DFT results

orthorhombic germanium(II) sulfide, valence-band holes; HSE06 with spin–orbit coupling; S at carrier concentration 1e+18 cm⁻³ and T = 600 K 640 μV K⁻¹; S at carrier concentration 1e+19 cm⁻³ and T = 600 K 443 μV K⁻¹; S at carrier concentration 1e+20 cm⁻³ and T = 600 K 258 μV K⁻¹; S at carrier concentration 1e+21 cm⁻³ and T = 600 K 121 μV K⁻¹
double perovskite Cs2NaFeCl6 (Fm-3m); DFT-r2SCAN; unit-cell edge length a 10.350 Å; vs experimental value: a = 10.278 Å (30 K, neutron powder diffraction)
ZnAgCa₂F₈ (P1̄); DFT-r2SCAN; total magnetic moment per atom 0.08 μB per atom
In₃ZnPt₄Ba₂ (P4̄m2); DFT-r2SCAN; reflectance at 450 nm 45 %; reflectance at 550 nm 53 %; reflectance at 633 nm 62 %; reflectance at 650 nm 63 %
La2FeGe2 (C2/m); DFT-r2SCAN; n(Ge 4s) per atom summed over filled states 1.4; Ge 4s-band center vs. EF (occupied states) -8.46 eV; n(Ge 4p) per atom summed over filled states 3.0; Ge 4p-band center vs. EF (occupied states) -2.31 eV
Hf3Cu4Sn2 (P-62m), 119Sn Mössbauer spectrum; DFT-r2SCAN; Sn isomer shift δ (vs. CaSnO₃ or SnO₂) 1.61 mm/s; quadrupole splitting (QS) at the Sn site 0.60 mm/s; EFG tensor eigenvalue Vzz for Sn -7.23 ×10²¹ V/m²; EFG asymmetry (Sn) 0.00
amorphous Zr36La26Si26Hf12 oxide; r2SCAN+rVV10 (remark: a learned potential made the glass; this method failed its lab check; its conductivities tend to be low); κ at 300 K in the Allen-Feldman model 0.763 W/m·K; thermal diffusivity coefficient at 300 K 0.339 mm²/s
Pb₂OBrF (Cmme); DFT-r2SCAN; energy above the ground-state hull 0.0 meV/atom; cohesive energy of the solid 3.82 eV/atom; crystallographic density Dx 7.96 g/cm^3; formation energy with SOC -1.565 eV/atom
OsSc₃O (Cmcm); DFT-r2SCAN; real part of the dielectric function at 633 nm 8.1; ε2 at 633 nm 16
AlZr₃N (Cmcm), point defect Ta_Zr (14-fold site), 1-in-18 replacement; SevenNet-0 (machine-learned potential); energy of substitution 0.58 eV
(100) Ta₃Sb₅O₁₅ surface (Pnc2); band alignment in G0W0 (on r2SCAN's bands) (remark: a learned potential puts a cut that couldn't be used 0.09 J/m² lower; the crystal distorts in a learned potential); surface ionisation potential of the most stable crystal face from one-shot GW 5.82 eV; surface G0W0 electron affinity 2.19 eV
SnMnCu₂TeSe₃ (Cm); r2SCAN+rVV10; EFG tensor eigenvalue Vzz for Cu -0.84 ×10²¹ V/m²; EFG asymmetry (Cu) 0.99; Cu quadrupolar coupling constant CQ (absolute value) 4.47 MHz; highest ν_NQR(Cu) 2.57 MHz; EFG tensor eigenvalue Vzz for Mn 1.56 ×10²¹ V/m²; EFG asymmetry (Mn) 0.38
α-dizirconium oxide phosphate, negative charge carriers (e⁻); r2SCAN with spin–orbit coupling; maximum S²σ/τ at 300 K 9.8 ×10¹⁰ W/(m K² s); maximum S²σ/τ at 600 K 14 ×10¹⁰ W/(m K² s); maximum S²σ/τ at 900 K 16 ×10¹⁰ W/(m K² s)
CuNb3O8 (P21/c); DFT-r2SCAN; bulk elastic modulus 141 GPa
Fr3Hg2Cl7 (I4/mmm); r2SCAN+rVV10; average volume per atom 32.7 A^3/atom
MoCu2 (Fd-3m); PET-OMat-S (machine-learned potential); average volume per atom 12.9 A^3/atom
monoclinic gallium sesquioxide, nearest-neighbor Al_Ga–Ca_Ga pair; DFT-HSE06; pair binding energy (positive if bound) for Fermi level at the host's own trapped hole's level 0.12 eV; pair binding energy (positive if bound) for Fermi level in the middle of the gap 0.05 eV; pair binding energy (positive if bound) for Fermi level at the conduction band minimum 0.05 eV; pair binding energy (positive if bound) for neutral defects 0.10 eV
AlAg₂NaF₆ (R3̄); DFT-r2SCAN; avg. Bader charge (Na) 0.90 e; avg. Bader charge (Ag) 0.80 e; avg. Bader charge (Al) 2.64 e; avg. Bader charge (F) -0.86 e
AlWSe₄ (C2/m); DFT-r2SCAN; lowest ω_opt(Γ) (< 0 if imaginary) 56.46 cm^-1
Ca5(AsO4)3F (P-1), (100) surface, ending in half a plane of Ca over O; DFT-r2SCAN; calculated energy gap at the surface 4.91 eV
Hg₂AsI₂ (P2₁/c), non-spin-polarized; r2SCAN+rVV10; calculated lowest direct bandgap 1.03 eV
VTi₄N₅ (P6₃/mmc); DFT-r2SCAN; total magnetic moment per atom 0.00 μB per atom
Ba2Mg3In2 (C2/m); DFT-r2SCAN; dNN(Mg–In) 3.00 Å; dNN(Ba–In) 3.67 Å
Sr₃WO₆ (tristrontium tungstate) (R3̄), point defect Hᵢ; DFT-HSE06; trap level Et − Ev (+/−) 3.83 eV; trap depth Ec − Et (+/−) 0.90 eV
Pt₂WTi₃ (P4/mmm); DFT-PBEsol; lowest ω_opt(Γ) (< 0 if imaginary) 74.03 cm^-1
SnTeSe₄ (C2/m), calculated at 600 K; r2SCAN+rVV10; cubic anharmonicity of the forces at classical thermal amplitudes as a percentage of the harmonic term 24; percent of heat-carrying phonon scattering due to four-phonon processes 11; tunnelling contribution as a percentage of thermal conductivity 11
Sn₃S₂Se₄ (P3m1); HSE06+D3(BJ); lowest ω_opt(Γ) (< 0 if imaginary) 24.81 cm^-1
Mn2AlSi (I4/mmm); DFT-r2SCAN; pressure coefficient of the highest-frequency mode 5.2 cm-1/GPa; Gruneisen parameter of the highest phonon mode 1.66; minimum of −∂ln ωi/∂ln V over modes with ωi ≥ 50 cm-1 1.0; modulus of volume elasticity 118 GPa
Ca₅Te₄Se (Immm); r2SCAN with spin–orbit coupling; intrinsic a-axis thermopower at 900 K -152 μV K⁻¹; thermopower S (undoped, b direction, 900 K) -303 μV K⁻¹; Sc (undoped, 900 K) -309 μV K⁻¹
GaPt₆Ge (I4̄2m); vdW-DF3-opt2; average volume per atom 15.2 A^3/atom
Sr3OsO6 (P-1); DFT-r2SCAN; stiffness coefficient c44 65.3 GPa; stiffness coefficient c55 50.3 GPa; stiffness coefficient c66 52.8 GPa; stiffness coefficient c14 10.9 GPa; stiffness coefficient c15 8.6 GPa; stiffness coefficient c16 -18.8 GPa
AgZn2AlO4 (I-42m); r2SCAN with spin–orbit coupling; spin splitting ΔEVB 40 meV; conduction band spin-splitting energy 0.00 meV